DFT results

Crystal & Space group & System & Functional & Remark & Result & lab value \\
\hline
tetragonal PdB$_{2}$O$_{4}$ & I-42d & - & r2SCAN+rVV10 & - & mean atomic volume 9.2 Å³ per atom & volume = 9.24 Å³/atom (diffraction) \\
cubic Laves phase ZrMo$_{2}$ & - & neutral Zr-on-Mo antisite, supercell size: 24 atoms, chemical potential limit: Zr-rich & WC & doubtful: it includes the strain energy of another functional's geometry & E$_{form}$ 0.33 eV & - \\
Ti3MoAl2C2 & P3m1 & - & PET-OMat-S (machine-learned potential) & - & bulk modulus B 148 GPa & - \\
delafossite LaCuO$_{2}$ & - & - & DD-r2SCANH with spin-orbit coupling & - & calculated bandgap 4.48 eV & - \\
Li8La7Ge10 & Cmmm & - & DFT (r2SCAN) & - & bulk modulus B 60 GPa & - \\
monoclinic Ba$_{3}$PI$_{2}$ & C2/m & - & r2SCAN+rVV10 & - & average partial charge on barium by Bader partitioning 1.27 e; average partial charge on phosphorus by Bader partitioning -2.00 e; average partial charge on iodine by Bader partitioning -0.91 e & - \\
orthorhombic Y$_{3}$Cu$_{2}$Ge$_{3}$ & Cmcm & - & DFT (r2SCAN) & - & worst-axis ρ$_{0λ}$ 30.5 ×10⁻¹⁶ Ω m²; current spin polarization 27 % & - \\
tetragonal CsHgF & P4/nmm & - & PBEsol+D3 & - & lowest Γ-point phonon frequency excluding acoustic modes (imaginary reported as negative) 31.09 cm-1 & - \\